Simulation summary

When Ca2Ta2O7 [Fd-3m] is calculated with DFT-HSE06, the calculated minimum direct energy gap is 3.79 eV, the calculated band gap with SOC is 3.75 eV and the calculated Eg^dir (with SOC) is 3.75 eV. We ran r2SCAN+rVV10 on Li(111) [Im-3m] on a Sc2C(0001) [P-3m1] substrate and found that its shortest interatomic distance across the interface is 2.89 angstrom and its interfacial contact potential is -1.30 eV. When Cr2Mn3Al [P4/mmm] is calculated with MACE-MPA-0 (machine-learned potential), the bulk modulus K is 150 GPa. When Mg3TiPd12 [P4/mmm] is calculated with DFT-r2SCAN, the elastic tensor component C11 is 183 GPa, the elastic tensor component C12 is 140 GPa, the elastic tensor component C13 is 135 GPa, the elastic tensor component C33 is 183 GPa, the elastic tensor component C44 is 74.5 GPa and the elastic tensor component C66 is 81.2 GPa. When Sr3RuN3 [Cmcm] is calculated with r2SCAN shifted to the HSE06 gap, the calculated onset–gap separation (E_onset − E_gap) is 0.17 eV, the photon energy hν at the 10 per micron onset of direct absorption is 1.43 eV, the direct optical absorption coefficient α at λ = 589 nm is 25 per μm and the limiting efficiency of a 0.5-micrometre-thick solar cell based on the direct absorption spectrum is 25.0 %. When RbAuC2 [P4/mmm] (-1.5% uniaxial strain along [001]) is calculated with DFT-HSE06, the calculated Eg (direct) is 2.969 eV. We ran DFT-r2SCAN on BaZrF6 [R-3] and found that its Zr quadrupolar coupling constant CQ (absolute value) is 31.4 MHz, its frequency of the uppermost Zr NQR line is 9.43 MHz, its electric field gradient Vzz at F is -2.70 ×10²¹ V/m² and its F quadrupolar asymmetry parameter ηQ is 0.77. When BeCu4S5 [R3m] is calculated with PET-OMat-S (machine-learned potential), the bulk modulus K is 84 GPa. We ran r2SCAN+U on Sr2MnSbO6 [I4/m] (temperature: 600 K) and found that its wavenumber below which vibrational modes carry 50% of the heat current is 75 cm-1 and its wavenumber below which vibrational modes carry 90% of the heat current is 368 cm-1. When n-type conduction in La2Bi4O9 [C2] is calculated with HSE06 + SOC, the thermoelectric power at 600 K and a carrier density of 1e+18 cm⁻³ is -687 uV/K, the thermoelectric power at 600 K and a carrier density of 1e+19 cm⁻³ is -488 uV/K, the thermoelectric power at 600 K and a carrier density of 1e+20 cm⁻³ is -290 uV/K and the thermoelectric power at 600 K and a carrier density of 1e+21 cm⁻³ is -104 uV/K. When Zn2MnTe3 [P3m1] is calculated with r2SCAN+rVV10, the E(VB) − E(VB−1) in the spin channel of the valence-band maximum is 0.13 eV. When SrFeB [P4/nmm] is calculated with r2SCAN+rVV10, the net spin moment is 0.00 μB per atom. When Na3SbO [Cmc21] is calculated with r2SCAN+rVV10, the calculated minimum direct energy gap is 1.34 eV. When C6H17Ag2N3O5S2 [P21] is calculated with r2SCAN+rVV10, the average Ag Bader charge is 0.39 e, the average C Bader charge is 0.67 e, the average O Bader charge is -1.28 e, the average N Bader charge is -1.17 e, the average H Bader charge is 0.35 e and the average S Bader charge is -0.42 e. When Ca2La3Sb3 [P63/mcm] is calculated with r2SCAN+rVV10, the elastic tensor component C11 is 106 GPa, the elastic tensor component C12 is 45.2 GPa, the elastic tensor component C13 is 19.0 GPa, the elastic tensor component C33 is 90.8 GPa and the elastic tensor component C44 is 24.0 GPa. When In2O3 [C2/m] is calculated with DD-RSH-CAM+SOC, the calculated Eg (direct) is 3.655 eV. Experimentally, In2O3 (cubic, Ia-3) has a band gap of 2.8 eV (direct). When IrRh6In [P4/mmm] (uniaxial ε_[001] = +3%, ε⊥ = 0) is calculated with WC, the N(E) within ~0.2 eV of EF is 0.965 states/eV per atom. We ran DFT-HSE06 on the point defect Mo(i) in tetragonal BaTiO3 (remark: further charges may be stable; By its imaginary polar vibration the perfect crystal would distort at 0 K, and these numbers are for the undistorted form) and found that its (2+/+) charge transition level above the VBM is 2.90 eV and its (2+/+) charge transition level below the CBM is 0.45 eV. When HfRhCuIn [F-43m] is calculated with DFT-r2SCAN, the ratio of absorption cross-section to particle volume for a small sphere suspended in water at wavelengths of 400 to 700 nm is 14 μm²/μm³ and the ratio of absorption cross-section to particle volume for a small sphere suspended in water at wavelengths of 700 to 1350 nm is 5.9 μm²/μm³. We ran r2SCAN+rVV10 on CsK4Br5 [Immm] and found that its mean Bader atomic volume of cesium is 38.4 Å³, its mean Bader atomic volume of potassium is 22.7 Å³ and its mean Bader atomic volume of bromine is 48.7 Å³. When RaN2 [C2/c] is calculated with DFT-r2SCAN, the net spin moment is 0.00 μB per atom. When LiZn2GaAl [I-4m2] is calculated with DFT-HSE06, the calculated energy band gap is 0.00 eV. We ran DFT-PBEsol on the (110) surface of TiNb2C2 [C2/c] (8.9 Å film) and found that its γ_surf is 3.43 J/m². We ran DFT-r2SCAN on V2WAl [P4/mmm] and found that its orbital-resolved DOS at EF for V 3d (eV⁻¹ per V atom) is 0.85, its orbital-resolved DOS at EF for W 5d (eV⁻¹ per W atom) is 0.24 and its orbital-resolved DOS at EF for Al 3p (eV⁻¹ per Al atom) is 0.054. We ran r2SCAN+rVV10 on CaF2-type NiSi2 (+3% [110] uniaxial strain) and found that its calculated energy band gap is 0.00 eV. We ran DFT-r2SCAN on Sr2BiInO6 [P21/c] (at 300 K) and found that its lattice thermal conductivity (κl) along [100] is 3.4 W/(m K), its κ_lat (b axis) is 3.3 W/(m K) and its κph ∥ c is 3.6 W/(m K). When Ag4Ni3O8 [C2/m] is calculated with r2SCAN+U, the calculated density is 7.02 g/cm3, the signed distance to the hull of all other phases (positive above) is 151 meV atom⁻¹ and the density of states at the Fermi energy is 0.23 per eV per atom. When N(O)–P(Si) in alpha-quartz SiO2 is calculated with DFT-r2SCAN, the (+/0) charge transition level above the VBM is 0.86 eV. We ran r2SCAN+rVV10 on MgGa2Se4 [I-4] (at 300 K) and found that its phonon thermal conductivity (κph) is 6.6 W/(m K), its lattice thermal conductivity κ_pure of isotopically pure material is 6.8 W/(m K), its lattice contribution to the thermal conductivity with 100 nm grains is 3.6 W/(m K), its phonon thermal diffusivity is 4.3 mm²/s, its constant-volume volumetric heat capacity ρc_v is 1.54 MJ/(m³ K) and its heat-capacity-weighted relative anharmonic linewidth (% of phonon frequency) is 0.77. When hcp Ti is calculated with DFT-PBEsol, the mean atomic volume is 16.6 Å³/atom. Measurements on it find a volume of 17.66 Å³/atom (diffraction). We ran DFT-r2SCAN on AgZn3 [Imm2] and found that its calculated energy band gap is 0.00 eV. In experiments on Ag0.25Zn0.75 (alloy, P63/mmc), the band gap is 0 eV (a metal, no gap). When Li3Ca2OsO6 [C2/m] is calculated with DFT-r2SCAN, the effective mass of electrons is 10.00 m₀.